First-principles data

MgTiAu$_{2}$Si$_{2}$ (space group #187), with the lattice vectors of MgScAu$_{2}$Si$_{2}$ | LDA | magnetic moment 0.0 μB per atom
FeNi2Pt6 (space group P42/mnm) | r2SCAN | magnetic moment 0.8 μB per atom
BaYb$_{2}$NiO$_{5}$ (space group #71), [001] axis strained uniaxially by -0.75% | HLE17 (remark: 4f moments left out) | magnetic moment 0.2 μB per atom
Na2IrF6 (space group P-31m), +1% biaxial strain in the (0001) plane | LDA | magnetic moment 0.1 μB per atom
MnInSn (space group #107) | TASK | magnetic moment 1.3 μB per atom
silicon dioxide (space group #230) | r2SCAN | magnetic moment 0.0 μB per atom
K$_{3}$NaCr$_{2}$Cl$_{9}$ (space group #164) | r2SCAN+U+rVV10 | magnetic moment 0.5 μB per atom
Zr6CN5 (space group C2/m) | r2SCAN | magnetic moment 0.0 μB per atom
Mn$_{3}$P (space group #82) | r2SCAN | magnetic moment 0.0 μB per atom
inverse Heusler Fe$_{2}$CoGe | HSE06 | magnetic moment 1.8 μB per atom; vs experiment: saturation moment per atom = 1.35 μB (polycrystal, 5 K, SQUID magnetometry at 5 T)
K$_{6}$HfF$_{12}$ (space group #148) | r2SCAN | magnetic moment 0.1 μB per atom
TiMn$_{3}$Co$_{4}$ (space group #229) | r2SCAN | magnetic moment 1.6 μB per atom